DFT results

| formula | space group | case | expt. | theory | remark | volume per atom [Å3/atom] |
|---|---|---|---|---|---|---|
| TeSe2 | C2/m | -1% uniaxial strain along [001] | - | optB86b-vdW | doubtful: it relaxed to a cell whose proportions differ from the given one's by over 8% | 26.9 |
| intermetallic PtAu₂Zn | No. 123 | - | - | r2SCAN meta-GGA | - | 15.9 |
| AlZrCN | No. 160 | - | - | HSE06 hybrid DFT | - | 10.9 |
| Dy₆Ni₂Ge (dysprosium nickel germanide) | No. 71 | ISPIN = 1 | - | r2SCAN meta-GGA | - | 24.1 |
| MgCu2SiSeTe3 | Cm | +2.25% biaxial strain in the (001) plane | - | BLYP | - | 29.3 |
| intermetallic MgAu₂Al | No. 194 | - | - | GGA-PBEsol | - | 17.7 |
| HfSeI₂ | No. 160 | - | - | HSE06 hybrid DFT | - | 37.5 |
| intermetallic WPd₇ | No. 139 | - | - | LAK | - | 16.1 |
| NiC4N6 | P42/mnm | - | - | r2SCAN meta-GGA | - | 14.7 |
| intermetallic Sc₃Zn₂Al₃ | No. 63 | - | - | r2SCAN meta-GGA | - | 18.6 |
| Na₂AuP (sodium gold phosphide) | No. 63 | - | - | HSE06 hybrid DFT | - | 21.7 |
| RbLaO₂ (rubidium lanthanum oxide) | No. 194 | - | RbLaO2 (R-3m): volume = 19.82 Å³/atom (diffraction) | r2SCAN meta-GGA | - | 19.8 |
| CdHg₃MgTe₅ (cadmium mercury magnesium telluride) | No. 160 | P = 1.5 GPa | - | HSE06 hybrid DFT | - | 33.8 |
| B11 TiAu | No. 129 | - | TiAu (Pm-3m): volume = 17.23 Å³/atom (diffraction) | r2SCAN-L | - | 17.1 |
| Sc₂PBi | No. 194 | P = 2 GPa | - | MACE-MPA-0 (machine-learned potential) | - | 21.9 |
| HoNbB₄ (holmium niobium boride) | No. 55 | - | - | r2SCAN meta-GGA | - | 10.9 |
| Cu2FeO4 | Imma | - | - | r2SCAN+U | - | 10.2 |
| intermetallic TmAu₃ | No. 59 | - | volume = 18.83 Å³/atom (diffraction) | revTPSS | - | 18.6 |
| MgZn₂As₂ (magnesium zinc arsenide) | No. 137 | - | - | r2SCAN meta-GGA | - | 21.3 |
| Ba₂TaNbO₆ (barium tantalum niobium oxide) | No. 51 | superlattice with a 2 + 2 repeat | - | r2SCAN meta-GGA | - | 13.8 |
| intermetallic Ba₂PdGa₃ | No. 25 | - | - | r2SCAN meta-GGA | - | 28.0 |
| Cs₃In₂Cl₇ (cesium indium chloride) | No. 139 | - | - | r2SCAN+rVV10 | - | 33.2 |
| Zr2Ti2MoC4 | Cm | -1.5% biaxial strain in the (001) plane | - | r2SCAN meta-GGA | - | 12.3 |
| Cs₂MgCrBr₆ (cesium magnesium chromium bromide) | No. 12 | - | - | r2SCAN+U+rVV10 | - | 31.4 |
| Au2In | P63/mmc | - | - | r2SCAN meta-GGA | - | 19.1 |
| La2InGe | Amm2 | - | - | r2SCAN meta-GGA | - | 30.0 |
| LiSr2RuO6 | I4/m | - | - | SevenNet-0 (machine-learned potential) | - | 12.3 |
| Tl2AgPdF6 | I4/m | - | - | r2SCAN meta-GGA | - | 16.3 |
| intermetallic CePdHg | No. 189 | - | - | r2SCAN meta-GGA | - | 23.2 |
| SrNaN (strontium sodium nitride) | No. 107 | - | - | SCAN | - | 17.3 |
| intermetallic BaSrGa₆Al₂ | No. 99 | superlattice with a 1 + 1 repeat | - | GGA-PBEsol | - | 21.8 |
| KAlTe2 | I4/mcm | - | - | BEEF-vdW | - | 34.1 |